Simulation summary

formula  theory  strongest infrared line [cm⁻¹]  strength of the strongest infrared line [km/mol per formula unit]  strength per volume of all the infrared lines [km/mol per Å³]  share of the strongest infrared line in the strength of all [%]  highest vibration at Γ, without the longitudinal shift [cm⁻¹]  measured
cubic barium zirconium oxide  r2SCAN meta-GGA  198  3335  92.29  49  495  highest zone-centre phonon 520 cm⁻¹ (cubic perovskite, ceramic, IR spectroscopy)